DFT results

Sn3PS4F3 in R3
functional: r²SCAN
energy above the hull (EAH): 49 meV per atom
cohesive energy: 3.71 eV per atom
D_calc: 3.33 g/cm^3
spin-orbit-corrected formation energy per atom: -1.187 eV per atom

TlSrCuCl4 in P21/m
functional: r2SCAN+rVV10
energy above the hull (EAH): 40 meV per atom
cohesive energy: 3.71 eV per atom
D_calc: 4.59 g/cm^3
spin-orbit-corrected formation energy per atom: -1.730 eV per atom

C10H16ClNO in #4
functional: r2SCAN+rVV10
energy above the hull (EAH): 128 meV per atom
cohesive energy: 4.50 eV per atom
D_calc: 1.29 g/cm^3

Sc2TmK3S6 in #12
functional: r²SCAN
remark: 4f levels left out
energy above the hull (EAH): 4 meV per atom
D_calc: 3.32 g/cm^3

TlLi2CsBr6 in #1
functional: r2SCAN+rVV10
energy above the hull (EAH): 47 meV per atom
cohesive energy: 2.85 eV per atom
D_calc: 4.37 g/cm^3
spin-orbit-corrected formation energy per atom: -1.317 eV per atom

PaRaO2N in #123
functional: r²SCAN
energy above the hull (EAH): 0.0 meV per atom
cohesive energy: 6.57 eV per atom
D_calc: 9.43 g/cm^3
spin-orbit-corrected formation energy per atom: -2.926 eV per atom

Cs2NdTbS4 in P-3m1
functional: r2SCAN+rVV10
remark: 4f levels left out
energy above the hull (EAH): 5 meV per atom
D_calc: 4.86 g/cm^3

PtK2SeS in #44
functional: r2SCAN+rVV10
energy above the hull (EAH): 6 meV per atom
cohesive energy: 3.83 eV per atom
D_calc: 5.11 g/cm^3
spin-orbit-corrected formation energy per atom: -1.070 eV per atom

MgHSe in #12
functional: r2SCAN+rVV10
energy above the hull (EAH): 93 meV per atom
cohesive energy: 3.17 eV per atom
D_calc: 2.64 g/cm^3

K10Se4S in #87
functional: r2SCAN+rVV10
energy above the hull (EAH): 1 meV per atom
cohesive energy: 2.83 eV per atom
D_calc: 2.26 g/cm^3

Fe4GdB in #191
functional: r²SCAN
remark: One compound that might be among its lowest competing phases, Gd2Fe7B7 (from the Materials Project, space group Pccn, with 128 atoms in its primitive cell), went uncalculated, so the energy above the hull may be too low
energy above the hull (EAH): 0.0 meV per atom

Sn2LiBrCl4 in #12
functional: r2SCAN+rVV10
energy above the hull (EAH): 35 meV per atom
cohesive energy: 3.25 eV per atom
D_calc: 3.98 g/cm^3
spin-orbit-corrected formation energy per atom: -1.334 eV per atom